DFT results

Sn2AuAg5 (space group Pbam, #55)
functional: r2SCAN
nearest neighbours (Au–Sn): 2.92 Å
nearest neighbours (Ag–Ag): 2.95 Å

La3Co3Au (space group P21/m)
functional: r2SCAN
states at the Fermi level per eV per atom of its element (La 5d): 0.90
states at the Fermi level per eV per atom of its element (La 4f): 0.091
states at the Fermi level per eV per atom of its element (Co 3d): 0.64
states at the Fermi level per eV per atom of its element (Au 5d): 0.047

IOF3 (space group P2_12_12_1, #19)
functional: r2SCAN
powder d: 0.29 pm/V
largest d with pump and harmonic polarised alike: 0.39 pm/V
Miller ratio: 0.038 pm/V

Sn2La4Si (space group C2/m, #12)
functional: r2SCAN
formation energy: -0.81 eV per atom

BiCa4AsO (space group I4mm, #107), T = 600 K
functional: r2SCAN
lattice thermal conductivity (a): 1.7 W/(m K)
lattice thermal conductivity (b): 1.7 W/(m K)
lattice thermal conductivity (c): 1.1 W/(m K)

GaAu3Se4 (space group I-42m, #121)
functional: r2SCAN
formation energy: -0.13 eV per atom

LiFe7Co16Sn7P (space group F-43m)
functional: r2SCAN
shear modulus: 86 GPa
Young's modulus: 223 GPa

In2Cu2NiRhZr2 (space group P-4m2, #115)
functional: PBEsol
formation energy: -0.42 eV per atom

PaInTl2S4 (space group P2/m, #10)
functional: r2SCAN+rVV10
electrons per atom (filled shells, Pa 6d): 2.7
electrons per atom (filled shells, Pa 5f): 1.6
band centre from the valence band top (filled shells, Pa 5f): -2.32 eV
electrons per atom (filled shells, S 3p): 4.4
band centre from the valence band top (filled shells, S 3p): -3.34 eV

orthorhombic Ta2ZnO6, vacant Ta site, crystallographic site 4c, frac. coords. [0, 0.78, 0.25]
functional: r2SCAN with HSE06 band edges
transition level above valence band (+3/+2): 1.03 eV
transition level below conduction band (+3/+2): 3.62 eV
transition level above valence band (0/-1): 1.62 eV
transition level below conduction band (0/-1): 3.03 eV
transition level above valence band (-1/-5): 1.66 eV
transition level below conduction band (-1/-5): 2.99 eV

VAl (space group Cmmm)
functional: r2SCAN
remark: doubtful
lattice constant a: 3.565 Å

CuAu-I-type PtMn
functional: rev-vdW-DF2
lattice constant a: 2.786 Å
lattice constant c: 3.694 Å
measured: a = 2.726, c = 3.712 Å (diffraction)

melt-quenched amorphous zinc hafnium silicon oxide (Hf/(Zn+Hf+Si) = 0.26, Si/(Zn+Hf+Si) = 0.05)
functional: r2SCAN+rVV10
remark: a learned potential made the glass
density: 6.621 g/cm³
Young's modulus: 96.419 GPa
mean coordination of the cations: 4.670
mean bond length: 2.008 Å
formation energy: -2.348 eV/atom

delafossite NbCuN2
functional: r2SCAN+rVV10
formation energy: -0.62 eV per atom

Zr2Pd5Pt5 (space group C2/m)
functional: r2SCAN
mean Bader charge (Zr): 1.91 e
mean Bader charge (Pd): -0.17 e
mean Bader charge (Pt): -0.59 e

C8H7ClFNO (space group Cc, #9)
functional: r2SCAN+rVV10
calculated least direct gap: 3.83 eV

GaCu4La (space group F-43m, #216)
functional: r2SCAN + spin-orbit coupling
valence spin splitting: 40 meV
conduction spin splitting: 0.00 meV

Al2GaSc2 (space group Amm2, #38)
functional: r2SCAN
permittivity at 633 nm (ε1): 2.2
permittivity at 633 nm (ε2): 22

Nb2Rb3S11 (space group P2_1/c, #14)
functional: r2SCAN+rVV10
distance to the next valence band: 0.00 eV

NH4SnSO4F (space group P2_1/c, #14)
functional: HSE06
calculated band gap: 5.30 eV

VBa3Se5 (space group I4/mcm, #140)
functional: HSE06
calculated least direct gap: 1.26 eV
calculated band gap with spin-orbit coupling: 1.25 eV

Ti3AlC (space group Pm-3m), +0.75% uniaxial strain along [110]
functional: PBEsol
lowest optical phonon at the zone centre (negative if imaginary): 224.5 cm⁻¹

cubic perovskite TiCaO3
functional: HSE06
calculated least direct gap: 3.91 eV
calculated band gap with spin-orbit coupling: 3.39 eV
measured: TiCaO3 (orthorhombic perovskite, Pnma): smallest direct gap 3.5 eV (Gamma-Gamma, approximate), band gap 3.62 eV (powder, 300 K, UV-vis diffuse reflectance)

Pu2O2Te (space group I4/mmm, #139)
functional: r2SCAN
nearest neighbours (Pu–O): 2.33 Å
nearest neighbours (Pu–Te): 3.45 Å